formula & symmetry & system & observed & theory & remark & result \\
\hline
B2 MgAg & - & - & density = 6.042 g/cm³ (single crystal, 298 K), bulk modulus = 66.2 GPa (single crystal, 250 K, adiabatic) & r²SCAN & - & modulus of rigidity (G) 32.2 GPa; Young's modulus of elasticity 83.9 GPa; lateral contraction ratio ν 0.30; D$_{calc}$ 6.09 g/cm^3; hydrostatic bulk modulus 70.8 GPa; elastic anisotropy index Aᵁ 2.5 \\
Yb$_2$Zr$_4$O$_{11}$ & Cm, #8 & - & - & r²SCAN & - & distance to the convex hull 0.0 meV per atom; atomization energy per atom 7.10 eV atom⁻¹; D$_{calc}$ 7.20 g/cm^3; DFT+SOC formation energy -3.696 eV atom⁻¹ \\
C$_{40}$H$_{24}$F$_4$N$_2$O$_8$Rh$_2$ & P-1, #2 & - & - & r2SCAN+rVV10 shifted to the HSE06 gap & - & long-wavelength index of refraction 1.83; high-frequency dielectric constant ε$_∞$ 3.36; RI at 589 nm 2.34; static electronic birefringence 0.333; refractive-index anisotropy at 589 nm 1.693; E$_{onset}$ (direct absorption, α = 1/μm) 2.08 eV \\
In3BP2As2 & Amm2 & - & - & GGA-PBEsol & - & lowest optical-branch frequency at the BZ center (negative for an imaginary mode) 20.19 cm-1 \\
PdIn & C2/m & - & - & r²SCAN & - & interband part of Im ε(ω) at a photon energy of 3 eV 8.7; interband part of Im ε(ω) at a photon energy of 5 eV 6.6 \\
Sr2SnO4 & P42/ncm & +1% uniaxial strain along [001], other dimensions held & - & PBEsol0 & - & strong-absorption edge at α = 10 × 10⁴ cm⁻¹ 6.055 eV; optical reflectivity at a wavelength of 589 nm 8.405 %; RI at 589 nm 1.817; optical extinction coefficient at a wavelength of 589 nm 0.000; RI at 193 nm 2.161; optical extinction coefficient at a wavelength of 193 nm 0.218 \\
CrMn$_2$Rh & P4/mmm, #123 & - & - & r²SCAN & - & bulk modulus B 134 GPa \\
Ta$_2$MoTe$_6$ & C2/m, #12 & - & - & r2SCAN+rVV10 & - & number of 5d electrons per tantalum atom in filled states 4.1; DOS-weighted average of E − E$_F$ over occupied Ta 5d states -2.67 eV; number of 4d electrons per molybdenum atom in filled states 5.5; DOS-weighted average of E − E$_F$ over occupied Mo 4d states -2.25 eV; number of 5s electrons per tellurium atom in filled states 1.8; DOS-weighted average of E − E$_F$ over occupied Te 5s states -11.41 eV \\
ErGeS & P4/nmm, #129 & - & - & MACE-MPA-0 (machine-learned potential) & - & V/N 21 Å3/atom \\
Sr$_2$Cu$_5$Zn$_5$ & Pmmm, #47 & - & - & r²SCAN & metallic, and in good metals electrons carry most of the heat & ratio of bulk modulus to shear modulus 2.31; speed of sound (longitudinal) 4.28 km/s; transverse sound velocity 2.24 km/s; mean sound speed 2.51 km/s; Debye temperature 291 K; κ$_L$,min 0.74 W m⁻¹ K⁻¹ \\
Si$_{0.79}$K$_{0.21}$O$_{1.68}$ glass & - & - & - & r2SCAN+rVV10 & a learned potential made the glass & Cahill–Pohl κ$_{min}$ at 300 K 0.91 W m⁻¹ K⁻¹; high-temperature minimum thermal conductivity (Cahill model) 1.0 W m⁻¹ K⁻¹; longitudinal acoustic (LA) sound velocity v$_{LA}$ 5.23 km/s; shear wave velocity 3.07 km/s \\
LaV$_3$O$_9$ & P2$_1$/m, #11 & - & - & DD-r2SCANH with spin-orbit coupling & - & DD-r²SCANH direct–fundamental gap difference E$_g$,dir − E$_g$ 0.00 eV \\